DFT results

When InNbO₄ (Cmcm) is calculated with DFT (PBEsol), the V/N is 14.7 Å3/atom. When InNbO4 (P2/c) is measured, the volume is 11.96 Å³/atom (diffraction).

We ran DFT (r2SCAN) on L12 Ni₃Fe and found that its V/N is 10.8 Å3/atom. When it is measured, the volume is 11.14 Å³/atom (diffraction).

We ran DFT (r2SCAN) on Rb₂NaAl₆F₂₁ (C2) and found that its V/N is 13.1 Å3/atom. Measurements on it find a volume of 13.17 Å³/atom (diffraction).

We ran BKS (force field) on β-cristobalite SiO₂ (I-42d) and found that its V/N is 16.9 Å3/atom. In the lab, SiO2 (P3121) shows a volume of 12.62 Å³/atom (diffraction).

We ran DFT (PBEsol) on CaNbSbO₆ (Cm) and found that its V/N is 13.8 Å3/atom.

We ran SOGGA on Sc₃GaN₄ (Cmmm) and found that its V/N is 10.7 Å3/atom.

When PdNi₈ (I4/mmm) is calculated with DFT (r2SCAN), the V/N is 11.1 Å3/atom.

When Tl₂PrYSe₄ (P2/m) is calculated with r2SCAN+rVV10, the V/N is 29.7 Å3/atom.

When C₅H₄N₂O₂ (P2₁/m) (at p = 3 GPa) is calculated with PET-OMat-S+D3(BJ) (machine-learned potential), the V/N is 8.5 Å3/atom. In the lab, C5H4N2O2 (P21/m) at ambient pressure shows a volume of 10.17 Å³/atom (293 K, diffraction).

We ran DFT (r2SCAN) on L21 Co₂TiSn and found that its V/N is 13.9 Å3/atom. When it is measured, the volume is 13.91 Å³/atom (diffraction).

When Ge₅Se₄S (C2/m) is calculated with DFT (r2SCAN), the V/N is 21.7 Å3/atom.

When Na2NbBr4I2 (I4/mmm) is calculated with DFT (r2SCAN), the V/N is 33.6 Å3/atom.

When MgZrAs₂Se₆ (C2/m) is calculated with r2SCAN+rVV10, the V/N is 23.9 Å3/atom.

We ran DFT (PBEsol) on Ti₂V₄W₃ (P-3m1) and found that its V/N is 14.5 Å3/atom.

When Co₃Al₉Si (P6₃/mmc) is calculated with DFT (r2SCAN), the V/N is 13.4 Å3/atom.

We ran r2SCANh on BaFe2Se3 (Pnma) and found that its V/N is 25.7 Å3/atom. Experimentally, it has a volume of 25.21 Å³/atom (300 K, diffraction).